formula & method & volume of the unit cell \\
\hline
CeZn (Pm-3m, Z = 1, diffraction) & experiment & 50.65 Å³, or 25.33 Å³ per atom \\
Ni5P4 (Ni5P4 type, P63mc, Z = 4, annealed at 550 C, with Ni2P, X-ray diffraction) & experiment & 438.9 Å³, or 12.19 Å³ per atom \\
N (β, P63/mmc, 4 atoms per cell, below -210.00 C) & experiment & 93.81 Å³, or 23.45 Å³ per atom \\
RuPbO3 (Pnma, Z = 4, 290 K, powder diffraction) & experiment & 245.6 Å³, or 12.28 Å³ per atom \\
LaNi5 (CaCu5 type, P6/mmm, 6 atoms per cell) & experiment & 87.03 Å³, or 14.51 Å³ per atom \\
Gd(Tl3Te2)3 (I4/m, 32 atoms per cell, polycrystal, powder X-ray diffraction) & experiment & 1025 Å³, or 32.03 Å³ per atom \\
Rb2NaCrF6 (cubic elpasolite, Fm-3m, Z = 4) & experiment & 596.5 Å³, or 14.91 Å³ per atom \\
C10H8Br2N2Pd (C2/c, 92 atoms per cell, 150 K, diffraction) & experiment & 1089 Å³, or 11.84 Å³ per atom \\